1. BaₓCa₁₋ₓO (x = 0.108) [Fm3̄m], configurationally random alloy: r2SCAN mixing energy 52.7 meV/atom, interaction parameter 1.098 eV per shared site, density 3.79 g/cm³, volume above Vegard's law 0.8 %
2. Y₂RhSi (yttrium rhodium silicide) [Amm2]: r2SCAN colour CIELAB (L*) 80, colour CIELAB (a*) -4, colour CIELAB (b*) 6, colour CIELAB (C*) 7
3. ordered Si₀.₇₅Ge₀.₂₅O₂ [R3̄]: PET-OMat-S (machine-learned potential) mean lattice thermal conductivity at 300 K 11.42 W/(m K), lattice thermal conductivity across the c axis at 300 K 9.953 W/(m K), lattice thermal conductivity along the c axis at 300 K 14.36 W/(m K), mean lattice thermal conductivity at 300 K with a single isotope of each element 11.67 W/(m K)
4. Hf(P2S6)2 [I41/a]: r2SCAN energy above hull 7 meV/atom, cohesive energy 3.77 eV/atom, density 2.84 g/cm³, formation energy with spin-orbit coupling -0.509 eV/atom
5. K₃MoO(SH)S₃ [Pmn2₁]: r2SCAN+rVV10 rms displacement along one axis at 0 K (K) 0.066 Å, rms displacement along one axis at 0 K (Mo) 0.042 Å, rms displacement along one axis at 0 K (O) 0.070 Å, rms displacement along one axis at 0 K (H) 0.182 Å, rms displacement along one axis at 0 K (S) 0.065 Å
6. NiMn₂SnO₆ (nickel manganese tin oxide) [P1]: r2SCAN+U site moments (Ni) -1.69 μB
7. Fe₂RuPdP₄ (iron ruthenium palladium phosphide) [P2₁/m]: r2SCAN+rVV10 largest atomic moment 1.18 μB, magnetisation 0.00 T, size of the spin polarisation at Fermi level 2 %, lead of parallel spins over the best other order -61 meV per magnetic atom
8. Bi₂WO₄(TeO₃)₂ [C2/c], vacant W site: r2SCAN+rVV10 with HSE06 band edges transition level above valence band (+1/-2) 1.34 eV, transition level below conduction band (+1/-2) 2.56 eV, transition level above valence band (-2/-6) 1.81 eV, transition level below conduction band (-2/-6) 2.09 eV
9. antiperovskite Ca₃SnO [Pm3̄m]: r2SCAN net moment 0.00 μB/atom
10. ordered Na₀.₅Li₀.₅N [Pnma]: r2SCAN share of the positive part of the expansion at 300 K that modes with a negative Grüneisen parameter cancel, by r2SCAN 0.00 %, product of Young's modulus and the square of r2SCAN's mean linear expansion at 300 K 70.6 J/(m³ K²)
11. MgTiN₂ (magnesium titanium nitride) [Pnma]: r2SCAN electron Frohlich coupling 1.52, electron polaron binding 107 meV, electron polaron mass 1.1 m_e, hole Frohlich coupling 1.06, hole polaron binding 74 meV, hole polaron mass 0.51 m_e
12. Zr₅Pd₄Zn intermetallic [P4/mmm]: r2SCAN states at the Fermi level 0.84 per eV per atom
13. rutile GeO2 [P42/mnm]: r2SCAN quadrupole coupling size (O) 8.07 MHz, highest NQR line (O) 2.42 MHz
14. NbPtGe (niobium platinum germanide) [P6₃mc]: PBEsol (remark: doubtful) phonon-limited resistivity at 300 K 137.2 μΩ cm; vs measured: NbPtGe (Pnma): resistivity 195 μΩ cm (polycrystal, 300 K, four-probe)
15. La₃Ir₄Zn₄ intermetallic [Immm]: r2SCAN resistivity times mean free path along worst axis 41.8 ×10⁻¹⁶ Ω m²
16. CaCo₂B₂N [I4/mmm]: PBEsol lattice constant a 3.432 Å, lattice constant c 10.32 Å, density 5.288 g/cm³, mean distance to the nearest neighbour 1.810 Å, mean distance from N to its 2 nearest neighbours 1.436 Å
17. Mg₂Pt₃Zn intermetallic [Cmmm]: r2SCAN width of hyperbolic range 0.00 eV, mean interband ε2 from 800 to 2500 nm 17
18. LaNi₄Zn₈ intermetallic [I4/mmm]: r2SCAN resistivity times mean free path along worst axis 17.7 ×10⁻¹⁶ Ω m²
19. YAgGa₂ intermetallic [Pnma]: r2SCAN bulk modulus 90 GPa
20. Cs₂Li₂SiO₄(101) surface [P1̄]: r2SCAN surface energy 0.30 J/m2
21. zinc-blende GaAs [F-43m], As on Ga's site next to Ga on As's site: HSE06 (remark: shallow levels aren't counted) highest stable charge 1 e, lowest stable charge -2 e
22. Y₃Si₆N₁₁ [P4bm], electron transport: r2SCAN + SOC Seebeck coefficient at 300 K (doping 1e+18 per cm³) -650 μV/K, Seebeck coefficient at 300 K (doping 1e+19 per cm³) -452 μV/K, Seebeck coefficient at 300 K (doping 1e+20 per cm³) -261 μV/K, Seebeck coefficient at 300 K (doping 1e+21 per cm³) -95 μV/K
23. Cd5SeTe4 [R3m], -2% biaxial strain in the (0001) plane: r2SCAN lowest optical phonon at the zone centre (negative if imaginary) 20.41 cm⁻¹
24. K₂ZnP₂O₇ [P4₂/mnm], 300 K: r2SCAN frequency below which heat is carried (50%) 47 cm-1, frequency below which heat is carried (90%) 149 cm-1